Calculations on U$_{2}$Rh$_{2}$Sn in P4/mbm ((001) in-plane biaxial strain of +4.5%, no out-of-plane cell relaxation) with DFT (PBEsol) yield a theoretical band gap of 0.00 eV. In the lab, unstrained U2Rh2Sn (P4/mbm) shows a band gap of 0 eV (metallic, no gap). Calculations on ordered CaOBr$_{0.25}$Cl$_{0.75}$ in Cm with HSE06+D3(BJ) yield a theoretical band gap of 5.22 eV. With HSE06 hybrid DFT, we obtain for KLuO$_{2}$ in P6$_{3}$/mmc a theoretical band gap of 5.32 eV. With HSE06 hybrid DFT, we obtain for Co$_{6}$OF$_{11}$ in C2 a theoretical band gap of 2.62 eV. Calculations on TiO$_{2}$ (titania) in Pbcn with HSE06 hybrid DFT yield a theoretical band gap of 3.70 eV. Experimentally, TiO2 (TiO2(B)) has a band gap of 3.0 eV (n-type). With r2SCAN+SOC, we obtain for Y$_{4}$Pb$_{3}$Si$_{5}$ in C2 a theoretical band gap of 0.00 eV. With GW (G0W0 from r2SCAN), we obtain for ZrSi$_{2}$O$_{6}$ in C2/c a theoretical band gap of 8.28 eV. Calculations on CuPt in P4/nmm with LDA (VWN) yield a theoretical band gap of 0.00 eV. Calculations on SnPtS$_{3}$Se in Cm with DSH yield a theoretical band gap of 1.41 eV. Calculations on FePd$_{2}$Te$_{6}$ in C2/m with HSE06 hybrid DFT yield a theoretical band gap of 0.00 eV. Calculations on Cu$_{3}$Te$_{2}$ in P$\bar{3}$m1 (in the unit cell of Ag$_{3}$Te$_{2}$) with HSE06 hybrid DFT yield a theoretical band gap of 0.00 eV. With B1WC, we obtain for ordered FeAl$_{1.5}$Ga$_{0.5}$ in C2 (in the unit cell of Ru$_{2}$Al$_{3}$Ga) a theoretical band gap of 0.84 eV. Calculations on MgNb$_{4}$O$_{8}$ in F$\bar{4}$3m with r2SCAN meta-GGA yield a theoretical band gap of 0.51 eV. Calculations on K$_{2}$SrZrTe$_{4}$ in P2/m with HSE06 hybrid DFT yield a theoretical band gap of 0.85 eV. With sX-LDA, we obtain for TlNiF3 in Pm-3m (on the lattice of TlPdF3) a theoretical band gap of 4.74 eV. Calculations on Mo4W5 in P-3m1 with DFT-LDA yield a theoretical band gap of 0.00 eV. With BLYP, we obtain for CoBr$_{2}$ (cobalt dibromide) in P$\bar{3}$m1 (remark: it relaxed far from the starting structure) a theoretical band gap of 0.46 eV. In the lab, CoBr2 (P-3m1) shows a band gap of 3.0 eV (film, 1 layer, scanning tunnelling spectroscopy). Calculations on BaPt3 in R-3m (-4.5% uniaxial strain along [11-20]) with HSE06 hybrid DFT yield a theoretical band gap of 0.00 eV. With HSE06 hybrid DFT, we obtain for Cr(NH$_{3}$)$_{4}$ICl$_{2}$ in C2/m a theoretical band gap of 4.11 eV. Calculations on Mg$_{4}$Hg$_{11}$TiSe$_{16}$ in I$\bar{4}$2m with HSE06 hybrid DFT yield a theoretical band gap of 0.00 eV. Calculations on MgHgSeS in R3m with HSE06 hybrid DFT yield a theoretical band gap of 1.24 eV. With r2SCAN+rVV10, we obtain for La$_{6}$SbSe$_{5}$ in C2/m a theoretical band gap of 0.00 eV. Calculations on KPbAlCl$_{6}$ in P312 with HSE06 hybrid DFT yield a theoretical band gap of 4.96 eV. With MS-B86bl, we obtain for ordered Hg$_{0.5}$Zn$_{0.5}$Se in Cm (under an applied pressure of 4 GPa) a theoretical band gap of 0.29 eV.